r2SCAN+rVV10 run on NaZnIn2S4 (R-3m) finished: ΔEf = -0.86 eV atom⁻¹
r2SCAN, quasi-harmonic to first order run on monoclinic GeSi2O6 (P2_1/c) finished: r²SCAN orientation-averaged coefficient of linear thermal expansion at 300 K = 10.1 ×10⁻⁶ K⁻¹, mean linear CTE (300–1000 K, r2SCAN) = 11.7 ×10⁻⁶ K⁻¹, average Grüneisen parameter at 300 K (r2SCAN) = 0.40, constant-volume thermal pressure coefficient at 300 K from the r2SCAN functional = 0.80 MPa/K
LDA run on wurtzite zinc sulphide (P6_3mc), +2.25% biaxial strain in the (0001) plane, other dimensions held finished: softest optical mode frequency at q = 0 (negative if unstable) = 70.80 cm-1
r2SCAN+rVV10 run on Sr4Bi2O (I4mm) finished: CBM effective mass = 0.26 m_e
HSE06 run on trigonal palladium thiophosphate (Pd3P2S8) (P-3m1) finished: calculated electronic band gap = 2.60 eV; vs experiment: optical gap 2.2 eV (approximate value)
r2SCAN run on TiAuAl (P-6m2) finished: crystallographic density Dx = 9.08 g/cm3, decomposition energy (negative if stable) = 50 meV/atom, cohesive energy = 4.39 eV atom⁻¹, density of states at the Fermi level = 0.66 per eV per atom
r2SCAN run on tetragonal NaB5C (P4mm) (remark: without LO-TO splitting) finished: highest Γ-point phonon frequency = 1359 cm-1
LDA run on 3R-copper indium oxide, -1% uniaxial strain along [0001] finished: calculated minimum direct band gap = 0.544 eV
PBEsol run on wurtzite cadmium sulphide, at 1.5 GPa finished: lattice parameter along the a axis = 4.098 Å, c = 6.671 Å, crystallographic density Dx = 4.946 g/cm3, average nearest-neighbor distance ⟨dNN⟩ = 2.506 Å, d_min(S–first shell) = 2.506 Å, maximum first-shell bond length around sulfur = 2.511 Å; vs experiment: CdS (greenockite, hexagonal, P63mc) at ambient pressure: density 4.82 g/cm³; CdS (wurtzite, P63mc) at ambient pressure: a = 4.137 Å (300 K)
r2SCAN run on tetragonal Cs2Sr(O2)2 (I-42d) finished: crystallographic density Dx = 4.83 g/cm3, decomposition energy (negative if stable) = 3 meV/atom, cohesive energy = 3.65 eV atom⁻¹
r2SCAN+rVV10 with independent particles and HSE06's gap, at long wavelengths run on AgGaTe2 (I-42d), gap: HSE06, wavelength: 589, thickness: 500 finished: index of refraction n(λ → ∞) at the independent-particle level = 3.04, long-wavelength birefringence in the independent-particle approximation = 0.004; vs experiment: refractive index 3.3 (chalcopyrite), size of the birefringence 0.017 (at 15000 nm)
PBEsol run on trigonal TaRe2 (P-3m1) finished: softest optical mode frequency at q = 0 (negative if unstable) = 128.3 cm-1, e-ph resistivity at 300 K (I ∥ ab) = 13.00 μΩ cm, phonon-limited resistivity along the c axis at 300 K = 15.66 μΩ cm, electron-phonon coupling strength λ = 0.806, electronic mean free path at T = 300 K = 4.823 nm
r2SCAN+D4 run on trigonal La2GeI2 (P-3m1), temperature: 300 finished: four-phonon (4ph) share of scattering among the phonons responsible for heat transport at 300 K from the Peierls–Boltzmann equation in r2SCAN = 10 %, phonon mean free path at 50% cumulative lattice thermal conductivity at 300 K (BTE, r2SCAN) = 38.5 nm
PBEsol run on monoclinic Co2AsS3 (P2_1) finished: crystallographic density Dx = 5.96 g/cm3, density of states at the Fermi level = 0.68 per eV per atom
rev-vdW-DF2 run on orthorhombic ZrIBr (Pnma) finished: crystallographic density Dx = 5.75 g/cm3, decomposition energy (negative if stable) = 8 meV/atom
r2SCAN run on cubic LuOs3B (Pm-3m) finished: ΔEf = -0.13 eV atom⁻¹
r2SCAN run on zhangpeishanite (barium chloride fluoride) finished: crystallographic density Dx = 4.53 g/cm3, decomposition energy (negative if stable) = -54 meV/atom, cohesive energy = 5.04 eV atom⁻¹; vs experiment: density 4.51 g/cm³ (tetragonal, 291 K)
PBEsol run on tetragonal Mg2NiAgSb2 (P-4m2) finished: calculated electronic band gap = 0.00 eV
PBEsol run on tetragonal InB2N2P (I-4m2) finished: calculated electronic band gap = 0.00 eV
r2SCAN+rVV10 run on orthorhombic AIS (AgInS2) (Pna2_1) finished: mean atomic volume = 24.3 Å3/atom; vs experiment: volume 24.22 Å³/atom (diffraction)
PBE0@PBE run on magnesium aluminum oxide spinel (Fd-3m), -4.5% biaxial strain in the (001) plane, other dimensions held finished: calculated minimum direct band gap = 8.764 eV
r2SCAN+rVV10 run on trigonal LiTlHPO3 (P3) finished: mean atomic volume = 15.1 Å3/atom; vs experiment: LiTlHPO3 (C2): volume 13.84 Å³/atom (diffraction)
PET-OMat-S (machine-learned potential) run on tetragonal LaAuSb2(100) slab (P4/nmm), 6.6 Å film finished: surface energy γ = 0.64 J m⁻²
PBEsol run on orthorhombic Ta3VC4 (Cmmm), on the lattice of Ta3NbC4 finished: calculated electronic band gap = 0.00 eV